Computed values

When tetragonal AlRh [I41/amd] is calculated with PBEsol, the calculated bandgap is 0.00 eV.
We ran HSE06 on rhombohedral NaYO2 [R-3m] and found that its calculated bandgap is 6.07 eV.
When triclinic C12H15N5O5 [P-1] is calculated with HSE06, the calculated bandgap is 2.66 eV.
We ran HSE06 on 2H-WTe2 (uniaxial strain ∥ [0001]: -1.6%) and found that its calculated bandgap is 1.18 eV. Experiment gives WTe2 (1T' monolayer, Pmn21) a band gap of 0.06 eV (monolayer, film, ARPES).
We ran DD-PBE0 on tetragonal XeF2 [I4/mmm] and found that its calculated bandgap is 7.22 eV.
We ran HSE06 on monoclinic Cs6SI2Cl2 [C2/m] and found that its calculated bandgap is 2.72 eV.
We ran HSE06 on monoclinic Mg(HSO4)2·H2O [P21/c] and found that its calculated bandgap is 8.07 eV.
When the (100) facet of perovskite CaPbO3 (film thickness 11.8 Å) is calculated with HISS, the calculated bandgap is 2.13 eV.
We ran LDA on rhombohedral Hg2Ga2O5 [R3m] and found that its calculated bandgap is 0.00 eV.
When rhombohedral Co2CrTe6 [R3] is calculated with HSE06, the calculated bandgap is 0.00 eV.
When Ac2O3 [P-3m1] (-1% biaxial strain in the (0001) plane) is calculated with mBJ+SOC, the calculated bandgap is 4.98 eV.
When monoclinic ZnIn2Ga2As4Te [Cm] is calculated with HSE06, the calculated bandgap is 0.93 eV.
When triclinic GaSe2 [P1] (uniaxial strain ∥ [100]: +0.8%) is calculated with HSE06, the calculated bandgap is 1.51 eV.
When Al(SH)Se [Cm] is calculated with HSE06, the calculated bandgap is 3.10 eV.
When tetragonal Yb2PdAuSb2 [P-4m2] is calculated with HSE06, the calculated bandgap is 0.00 eV.
We ran r²SCAN on orthorhombic Sc3Hf2Zr3 [Immm] and found that its calculated bandgap is 0.00 eV.